Simulation summary

| compound | symmetry | system | method | remark | result | experiment |
|---|---|---|---|---|---|---|
| Sc4GeTe4 | P41 | temperature: 300 | r2SCAN+rVV10 | - | share of the heat-carrying phonons' scattering that is by four-phonon collisions at 300 K by the Boltzmann equation in r2SCAN 3.4 %; free path beyond which half of the heat is carried at 300 K by the Boltzmann equation in r2SCAN 92.1 nm | - |
| Mg3Cd4S5Se2 | R3m, rhombohedral | - | r²SCAN | - | lowest optical phonon at the zone centre (negative if imaginary) 24.31 cm⁻¹ | - |
| LaIn3 | I4/mmm | - | r²SCAN | - | field gradient Vzz (La) 2.52 ×10²¹ V/m²; field gradient's asymmetry (La) 0.00; quadrupole coupling size (La) 12.5 MHz; highest NQR line (La) 2.68 MHz | - |
| C13H12ClNO3S | P-1, triclinic | - | r2SCAN+rVV10 | - | formation energy -0.2 eV per atom | - |
| Ca2Pt3Ga | R-3m, rhombohedral | - | r²SCAN | - | states at the Fermi level 0.38 per eV per atom | - |
| GaV2O4F | C2/m, monoclinic | temperature: 300 | HSE | - | share of the heat-carrying phonons' scattering that is by four-phonon collisions at 300 K by the Boltzmann equation in HSE06 3.6 %; free path beyond which half of the heat is carried at 300 K by the Boltzmann equation in HSE06 44.8 nm | - |
| Y12Ru3In2 | I4/mmm, tetragonal | - | r²SCAN | - | density 5.68 g/cm³ | - |
| NbVIr6 | P-6m2, hexagonal | - | r²SCAN | - | mean Bader charge (Nb) 1.64 e; mean Bader charge (V) 1.41 e; mean Bader charge (Ir) -0.51 e | - |
| Bi7Ta3O18 | P1 | Co on Ta's site, site 1a at 0.19 0.84 0.19 | r2SCAN with HSE06 band edges | further charges may be stable | transition level above valence band (0/-1) 0.12 eV; transition level below conduction band (0/-1) 3.55 eV; transition level above valence band (-1/-2) 0.91 eV; transition level below conduction band (-1/-2) 2.75 eV; transition level above valence band (-2/-3) 1.94 eV; transition level below conduction band (-2/-3) 1.73 eV | - |
| Sr2Pd5Cu5 | Pmmm, orthorhombic | - | r²SCAN | - | unscreened plasma energy of free electrons 4.61 eV; least unscreened plasma energy over polarisations 4.33 eV; lowest plasmon 7.11 eV; plasmonic quality −ε1/ε2 at 633 nm 0.27; sunlight absorbed by an opaque piece 42 %; daylight through a 10 nm film 33 % | - |
| germanium disulfide (GeS2) | Ibam, orthorhombic | - | r2SCAN+rVV10 | - | nearest neighbours (Ge–S) 2.23 Å | - |
| K2TcO2F4 | C2/m, monoclinic | - | r²SCAN | - | field gradient Vzz (K) -0.52 ×10²¹ V/m²; field gradient's asymmetry (K) 0.63; quadrupole coupling size (K) 0.762 MHz; highest NQR line (K) 0.405 MHz; field gradient Vzz (Tc) -36.6 ×10²¹ V/m²; field gradient's asymmetry (Tc) 0.04 | - |
| CaMn3Br8 | R-3m, rhombohedral | - | r2SCAN+U+rVV10 | - | electron density of states mass 4.1 m_e; effective density of conduction states at 300 K 2.1e+20 per cm³; distance to the next conduction band of its spin 0.00 eV; hole mass 3.4 m_e; hole density of states mass 9.3 m_e; effective density of valence states at 300 K 7.1e+20 per cm³ | - |
| Ta3B4As | P-6m2, hexagonal | - | r²SCAN | - | calculated band gap 0.0 eV | - |
| Sr2Ag3Ge | Pmm2, orthorhombic | - | r²SCAN | - | mean Bader charge (Sr) 1.40 e; mean Bader charge (Ag) -0.66 e; mean Bader charge (Ge) -0.83 e | - |
| Sr2SiO3Cl2 | I4/m | at 300 K | r²SCAN | - | frequency below which heat is carried (50%) 39 cm-1; frequency below which heat is carried (90%) 156 cm-1 | - |
| a-Ge0.7Er0.3O1.85 on a GaN substrate | - | - | r2SCAN with hybrid band edges | a learned potential made the glass; this method failed a lab check: barrier for electrons; 4f levels left out | electron barrier 1.11 eV | - |
| KEuSiS4 | P21, monoclinic | - | HSE | - | calculated least direct gap 1.03 eV | band gap = 1.72 eV |
| CsKS | R-3m, rhombohedral | constrained to the CsRbS lattice | DSH | - | calculated band gap 4.3 eV | - |
| MnNiAs | Pnma, orthorhombic | - | r²SCAN | - | calculated band gap 0.0 eV | - |
| orthorhombic MgSiN2 | Pna21 | (100) surface, ending in N over MgSi, N and N, from the bulk band edges | HSE | - | surface electron affinity 0.7 eV | - |
| PtCu2 | P-3m1, trigonal | - | GGA-PBEsol | - | lowest optical phonon at the zone centre (negative if imaginary) 82.71 cm⁻¹ | - |
| (331)-oriented LiRuIn2 surface | Fm-3m, cubic | - | r2SCAN+rVV10 | - | work function 4.1 eV | - |
| ordered K1.5Li0.5MoO4 | P-3m1, trigonal | - | r²SCAN | - | electron density of states mass 17 m_e; effective density of conduction states at 300 K 1.8e+21 per cm³; distance to the next conduction band 0.00 eV; hole mass 4.7 m_e; hole density of states mass 9.3 m_e; effective density of valence states at 300 K 7.2e+20 per cm³ | - |